Simulation summary

TlCuZrS3 [Cmcm] was studied in HSE, where its theoretical band gap Eg equals 1.58 eV.
LuBeSi [P63/mmc] was studied in r²SCAN, where its net magnetic moment μ equals 0.00 μ_B/atom.
Within GGA-PBEsol, 3R-AgGaO2 is found to have a theoretical smallest valence-to-conduction band gap at the same k-point of 1.840 eV. Experimentally, AgGaO2 (Pna21) has a band gap of 2.2 eV (powder).
Cs2Te [P63/mmc] was studied in r²SCAN, where its net magnetic moment μ equals 0.00 μ_B/atom.
Within PBEsol+DMFT at 600 K with a fixed double counting, Lu2Fe3Si [P63/mmc] (double counting: fixed, kelvin: 600) is found to have a smaller of the magnetic-ion shares of the valence and conduction band edge states in DMFT, taken as 0 when no gap exists or a wide band sets it of 0.0 %.
Within GGA-PBEsol, Hf2NbCN2 [P3m1] (remark: without LO-TO splitting) is found to have a highest Γ-point phonon frequency of 644 cm⁻¹.
Within r²SCAN+rVV10, Ge2TeSe [R3m] is found to have a calculated density of 5.84 g/cm^3 and a cohesive energy (E_coh) of 3.43 eV per atom.
NiAgRh2 [I4/mmm] was studied in PET-OMat-S (machine-learned potential), where its Hill-averaged shear modulus GH equals 60.85 GPa, its Young's modulus (Voigt–Reuss–Hill average) equals 163.4 GPa, its elastic stiffness constant C11 equals 225.3 GPa, its elastic stiffness constant C12 equals 164.7 GPa, its elastic stiffness constant C13 equals 139.9 GPa and its elastic stiffness constant C33 equals 219.5 GPa.
Within GGA-PBEsol, LuNiGa4 [Cmcm] is found to have a cell volume per atom of 16.1 Å^3/atom.
Ni3SiAs5 [Pmn21] was studied in r²SCAN, where its density of states at the Fermi level equals 0.302 per eV per atom.
Within HSEsol, CdHgS2 [P-4m2] is found to have a theoretical smallest valence-to-conduction band gap at the same k-point of 1.147 eV.
Sr3Hf2(CN2)7 [C2221] was studied in r²SCAN, where its heat of formation equals -0.80 eV per atom.
Within GGA-PBEsol, Ge3Sn [P-4m2] is found to have an elastic stiffness constant C33 of 94.73 GPa, an elastic stiffness constant C44 of 44.80 GPa, a ν (Hill average) of 0.245, a HV (empirical estimate) of 5.451 GPa, a longitudinal wave velocity of the polycrystalline aggregate of 4.429 km/s and an aggregate shear-wave velocity VS of 2.573 km/s.
Within PET-OMAD-S (machine-learned potential), BiScAl2N4 [R-3m] is found to have a lowest zone-center optical phonon frequency (negative if imaginary) of 49.30 cm⁻¹.
Within GGA-PBE, SbPO4 [P21/m] is found to have a heat of formation of -1.86 eV per atom.
Within r²SCAN, CsFeO3 [Pbcm] (remark: the magnetic order is undecided) is found to have a net magnetic moment μ of 0.00 μ_B/atom.